DFT results

[r²SCAN] tetragonal Y₂RhIr₄Ge₃ (P-4m2, no. 115): elastic stiffness constant C11 = 248 GPa, elastic stiffness constant C12 = 129 GPa, elastic stiffness constant C13 = 159 GPa, elastic stiffness constant C33 = 270 GPa, elastic stiffness constant C44 = 50.2 GPa, elastic stiffness constant C66 = 73.0 GPa
[r2SCAN+rVV10 with HSE06 band edges] Fd-3m C(110) on top of I-42d CuAlS₂(110): valence band offset of C with respect to CuAlS₂ = 0.08 eV, conduction band offset of C with respect to CuAlS₂ = 2.25 eV
[r2SCAN+rVV10] a-Ti₀.₅₁Nb₀.₃₉Si₀.₁O₂.₁₉₅ (remark: a learned potential made the glass): density = 3.93 g/cm3
[optB88-vdW] rock-salt ZnO (Fm-3m): average volume per atom = 9.9 Å3/atom [experiment: ZnO (P63mc): volume 11.90 Å³/atom (298 K, diffraction)]
[r²SCAN] monoclinic ordered Hf₀.₅Ti₀.₅O₂ (P2/c, no. 13), at 600 K: lattice contribution to the thermal conductivity = 2.9 W/m·K, isotopically pure lattice thermal conductivity = 2.9 W/m·K, κ_L at 100 nm grain size = 2.6 W/m·K, phonon thermal diffusivity = 0.81 mm²/s, constant-volume volumetric heat capacity ρc_v = 3.62 MJ/(m³ K), heat-capacity-weighted anharmonic linewidth (% of frequency) = 6.1
[r²SCAN] monoclinic Cm(SO₄)Cl (P2₁/c, no. 14): Cm 6d PDOS per atom integrated over occupied states = 1.2, centroid of the occupied Cm 6d PDOS (VBM set to zero) = -3.59 eV, Cm 5f PDOS per atom integrated over occupied states = 7.1, centroid of the occupied Cm 5f PDOS (VBM set to zero) = -1.04 eV, S 3p electron count per atom (filled states) = 1.2, occupied S 3p band center relative to the valence band maximum = -6.59 eV
[HSE06] tetragonal Cr₄Ga (I4/m, no. 87): D(E) averaged from about 0.4 eV below to about 0.4 eV above E_F = 0.416 states/eV per atom
[r2SCAN with the coupling to phonons] tetragonal TaV₂C (P4/nmm, no. 129): electronic specific heat coefficient γ calculated with r2SCAN = 13.26 mJ/(mol K²)
[r2SCAN+U] La2ZnMoO6 (P-1): elastic stiffness constant C24 = -23.7 GPa, elastic stiffness constant C25 = -5.3 GPa, elastic stiffness constant C26 = -6.1 GPa, elastic stiffness constant C34 = -30.3 GPa, elastic stiffness constant C35 = -11.8 GPa, elastic stiffness constant C36 = 1.1 GPa
[r2SCAN and HSE06] SrCaCu2F8 (I-4): elastic stiffness constant C16 = 12.4 GPa
[r²SCAN] rhombohedral Sr₄HfO₆(10-11) slab (R-3c, no. 167), Sr-terminated, with O beneath and, on the other side, O-terminated, with 2 Sr beneath: avg. surface energy γ_s = 1.02 J m⁻², height of occupied surface states above the valence-band maximum (VBM) = 0.35 eV, surface LUMO depth below the bulk conduction band minimum = 1.29 eV, mean tensile surface stress τ (in-plane average) = 0.7 N/m
[r2SCAN+rVV10] mascagnite ((NH₄)₂SO₄): effective mass of electrons along the crystallographic b axis = 0.51 mₑ, electron effective mass along c = 0.52 mₑ, effective electron mass in the a direction = 0.53 mₑ
[r²SCAN] orthorhombic La₆Co₂Au (Immm, no. 71): ΔH_f = -0.20 eV atom⁻¹
[r²SCAN] trigonal Rb₂HoYO₄ (P-3m1, no. 164): ΔH_f = -2.98 eV atom⁻¹
[r2SCAN+SOC] C2H18N8O8P2 (P-1), holes: peak thermoelectric power factor per relaxation time at 300 K = 7.5 ×10¹⁰ W/(m K² s), peak thermoelectric power factor per relaxation time at 600 K = 12 ×10¹⁰ W/(m K² s), peak thermoelectric power factor per relaxation time at 900 K = 13 ×10¹⁰ W/(m K² s)
[r2SCAN+rVV10] C24H12Cl4O8S8 (C2/m): ΔH_f = -0.18 eV atom⁻¹
[r2SCAN+rVV10] Cs8In2O7 (P21/c): calculated electronic band gap = 2.51 eV
[r2SCAN+U] tetragonal Ba₂Cu₃ScO₆ (P4/mmm, no. 123): NN Cu–O separation = 1.81 Å, NN Sc–O separation = 2.31 Å, NN Ba–O separation = 2.74 Å
[r²SCAN] Fe2Pd4Au3 (C2/m): electric field gradient V_zz at Fe = 3.15 ×10²¹ V/m², EFG asymmetry (Fe) = 0.48
[GGA-PBEsol] Rb2ThCl4IBr (Cm): minimum optical phonon frequency ω_min at the Γ point (imaginary modes negative) = 21.10 cm^-1, mean high-frequency relative permittivity = 3.043, n_avg (long-wavelength limit, mean over directions) = 1.744
[r²SCAN] FePt2Zn (I4/mmm): average volume per atom = 14.1 Å3/atom
[r²SCAN] orthorhombic Y₃Os₈B₆ (Fmmm, no. 69): density of states at the Fermi energy = 0.63 per eV per atom
[r2SCAN+U] Mg31NiO32 (Pm-3m), at 300 K: cutoff frequency for 50% of the phonon heat transport in 100 nm grains = 205 cm^-1, cutoff frequency for 90% of the phonon heat transport in 100 nm grains = 433 cm^-1
[r²SCAN] trigonal Pt₃Cu₂Zn (P-3m1, no. 164): ε_2^inter(3 eV) = 10, ε_2^inter(5 eV) = 5.6